{"compound": "orthorhombic dysprosium ferrite", "space_group": "Pnma", "method": "HSE06+D3", "remark": "4f moments left out", "spin moment at the Fe site [Bohr magnetons]": 3.96}
{"compound": "hexagonal iron(III) selenite", "space_group": "P6₃/m", "method": "r²SCAN+D3", "remark": "D3 may have made this false", "spin moment at the Fe site [Bohr magnetons]": 3.83}
{"compound": "orthorhombic YFO", "space_group": "Pnma", "method": "B3LYP", "spin moment at the Fe site [Bohr magnetons]": 3.92}
{"compound": "BaFe12O19", "space_group": "P63/mmc", "experiment": "ordered moment = 4.27 μB (single crystal, for Fe, 4 K, single-crystal neutron diffraction)", "method": "PBE+D3", "remark": "D3 may have made this false", "spin moment at the Fe site [Bohr magnetons]": 3.54, "spin moment at the O site [Bohr magnetons]": 0.39}